Computed values

We ran r2SCAN and r2SCAN+rVV10 on monoclinic Sr4Te3S (P2/c) and found that its high-frequency dielectric constant ε_∞ is 5.16, its lattice contribution to the static dielectric constant is 5.92, its refractive index (RI) is 2.27, its linear birefringence is 0.004, its reflectivity below the band gap is 0.151 and its electronic polarizability volume is 38.3 Å³ per formula unit. We ran HSE06 hybrid DFT on InAlO3 (P63/mmc) and found that its high-frequency dielectric constant ε_∞ is 3.50, its refractive index (RI) is 1.87, its linear birefringence is 0.066, its reflectivity below the band gap is 0.092 and its electronic polarizability volume is 5.89 Å³ per formula unit. When monoclinic BaCo2Sn2O7 (barium cobalt tin oxide) (C2/m) is calculated with HSE06 hybrid DFT, the high-frequency dielectric constant ε_∞ is 4.19, the refractive index (RI) is 2.05, the linear birefringence is 0.019, the reflectivity below the band gap is 0.118 and the electronic polarizability volume is 18.4 Å³ per formula unit. We ran r2SCAN meta-GGA on tetragonal C12A7 (I-4) and found that its high-frequency dielectric constant ε_∞ is 2.68, its refractive index (RI) is 1.64, its linear birefringence is 0.006, its reflectivity below the band gap is 0.058, its electronic polarizability volume is 73.5 Å³ per formula unit and its highest polar LO phonon frequency is 935 cm^-1. When Ca12Al14O33 (mayenite, I-43d) is measured, the refractive index is 1.643 (at 589 nm). When CaY2ZrO6 (R3) is calculated with HSE06 hybrid DFT, the high-frequency dielectric constant ε_∞ is 3.66, the refractive index (RI) is 1.91, the linear birefringence is 0.049, the reflectivity below the band gap is 0.098 and the electronic polarizability volume is 15.8 Å³ per formula unit. We ran HSE06 hybrid DFT on monoclinic Sb3O4Cl (P2/c) and found that its high-frequency dielectric constant ε_∞ is 4.53, its refractive index (RI) is 2.13, its linear birefringence is 0.096, its reflectivity below the band gap is 0.130 and its electronic polarizability volume is 18.9 Å³ per formula unit. We ran HSE06 hybrid DFT on BaBi2B4O10 (P21/c) and found that its high-frequency dielectric constant ε_∞ is 3.71, its refractive index (RI) is 1.93, its linear birefringence is 0.056, its reflectivity below the band gap is 0.100 and its electronic polarizability volume is 22.4 Å³ per formula unit. We ran B3LYP on NaScTi15O32 (Pmm2) and found that its high-frequency dielectric constant ε_∞ is 3.73, its lowest optical phonon frequency ω_opt(Γ) is 58 cm^-1 and its highest optical phonon frequency for q → 0 including the nonanalytic term is 892 cm^-1. When orthorhombic Ba5Ga6O14 (barium gallium oxide) (Cmc21) is calculated with HSE06 hybrid DFT, the high-frequency dielectric constant ε_∞ is 3.23, the refractive index (RI) is 1.80, the linear birefringence is 0.016, the reflectivity below the band gap is 0.081 and the electronic polarizability volume is 41.3 Å³ per formula unit. We ran r2SCAN meta-GGA on tetragonal K2NaN3H6 (P42/m) and found that its high-frequency dielectric constant ε_∞ is 2.46, its lattice contribution to the static dielectric constant is 6.20, its refractive index (RI) is 1.57, its linear birefringence is 0.015, its reflectivity below the band gap is 0.049 and its electronic polarizability volume is 11.8 Å³ per formula unit. We ran r2SCAN and r2SCAN+rVV10 on beta-gallium(II) sulfide and found that its high-frequency dielectric constant ε_∞ is 5.93, its lattice contribution to the static dielectric constant is 2.20, its refractive index (RI) is 2.43, its linear birefringence is 0.320, its reflectivity below the band gap is 0.174 and its electronic polarizability volume is 6.39 Å³ per formula unit. Experimentally, it has an electronic permittivity of 6.54 (beta, hexagonal layered, single crystal, in the basal plane, 300 K, refractive index dispersion from transmission and reflection) and a refractive index of 2.715 (at 633 nm). We ran r2SCAN and r2SCAN+rVV10 on SrCd2Sb2 (P-3m1) and found that its high-frequency dielectric constant ε_∞ is 13.0, its lattice contribution to the static dielectric constant is 7.38, its refractive index (RI) is 3.60, its linear birefringence is 0.336, its reflectivity below the band gap is 0.320 and its electronic polarizability volume is 28.8 Å³ per formula unit. We ran r2SCAN and PBEsol+U on trigonal Ba2InRuO6 (barium indium ruthenium oxide) (P-3m1) (remark: has imaginary modes) and found that its high-frequency dielectric constant ε_∞ is 6.11, its refractive index (RI) is 2.47, its linear birefringence is 0.068, its reflectivity below the band gap is 0.180, its electronic polarizability volume is 21.7 Å³ per formula unit and its highest polar LO phonon frequency is 768 cm^-1. When Y6FeSi2S14 (P3) is calculated with HSE06 hybrid DFT, the high-frequency dielectric constant ε_∞ is 6.35, the refractive index (RI) is 2.52, the linear birefringence is 0.002, the reflectivity below the band gap is 0.186 and the electronic polarizability volume is 72.8 Å³ per formula unit. We ran r2SCAN meta-GGA on YScW2N6 (C2/c) and found that its high-frequency dielectric constant ε_∞ is 6.68, its lattice contribution to the static dielectric constant is 8.88, its refractive index (RI) is 2.58, its linear birefringence is 0.167, its reflectivity below the band gap is 0.195 and its electronic polarizability volume is 23.4 Å³ per formula unit. We ran r2SCAN meta-GGA on rhombohedral Ba3Sb2O8 (R-3m) (remark: has imaginary modes) and found that its high-frequency dielectric constant ε_∞ is 3.48, its refractive index (RI) is 1.87, its linear birefringence is 0.045, its reflectivity below the band gap is 0.091, its electronic polarizability volume is 24.7 Å³ per formula unit and its highest polar LO phonon frequency is 813 cm^-1. When rhombohedral MgPtF6 (magnesium platinum fluoride) (R-3) is calculated with r2SCAN meta-GGA, the high-frequency dielectric constant ε_∞ is 2.56, the lattice contribution to the static dielectric constant is 1.95, the refractive index (RI) is 1.60, the linear birefringence is 0.020, the reflectivity below the band gap is 0.053 and the electronic polarizability volume is 7.99 Å³ per formula unit. When NiMnV4O12 (C2) is calculated with HSE06 hybrid DFT, the high-frequency dielectric constant ε_∞ is 4.11, the refractive index (RI) is 2.03, the linear birefringence is 0.051, the reflectivity below the band gap is 0.115 and the electronic polarizability volume is 29.6 Å³ per formula unit. When reznitskyite (VMgCaO4F) is calculated with HSE06 hybrid DFT, the high-frequency dielectric constant ε_∞ is 3.06, the refractive index (RI) is 1.75, the linear birefringence is 0.052, the reflectivity below the band gap is 0.074 and the electronic polarizability volume is 9.60 Å³ per formula unit. When orthorhombic KZrSnF7 (potassium zirconium tin fluoride) (Pmna) is calculated with r2SCAN meta-GGA, the high-frequency dielectric constant ε_∞ is 2.62, the lattice contribution to the static dielectric constant is 9.51, the refractive index (RI) is 1.62, the linear birefringence is 0.023, the reflectivity below the band gap is 0.056 and the electronic polarizability volume is 12.9 Å³ per formula unit. When orthorhombic AgLaBaTe2Se (Cmcm) is calculated with r2SCAN and r2SCAN+rVV10, the high-frequency dielectric constant ε_∞ is 7.37, the lattice contribution to the static dielectric constant is 6.91, the refractive index (RI) is 2.71, the linear birefringence is 0.082, the reflectivity below the band gap is 0.213 and the electronic polarizability volume is 31.0 Å³ per formula unit. When tetragonal Ta2FePtSn2 intermetallic (I-42d) is calculated with HSE06 hybrid DFT, the high-frequency dielectric constant ε_∞ is 18.0, the refractive index (RI) is 4.24, the linear birefringence is 0.026, the reflectivity below the band gap is 0.382 and the electronic polarizability volume is 22.9 Å³ per formula unit. When KLaSiSe4 (P21) is calculated with HSE06 hybrid DFT, the high-frequency dielectric constant ε_∞ is 4.90, the refractive index (RI) is 2.21, the linear birefringence is 0.269, the reflectivity below the band gap is 0.143 and the electronic polarizability volume is 27.2 Å³ per formula unit. We ran r2SCAN meta-GGA on chalcopyrite CaGeN2 and found that its high-frequency dielectric constant ε_∞ is 5.19, its lattice contribution to the static dielectric constant is 9.55, its refractive index (RI) is 2.28, its linear birefringence is 0.071, its reflectivity below the band gap is 0.152 and its electronic polarizability volume is 7.31 Å³ per formula unit.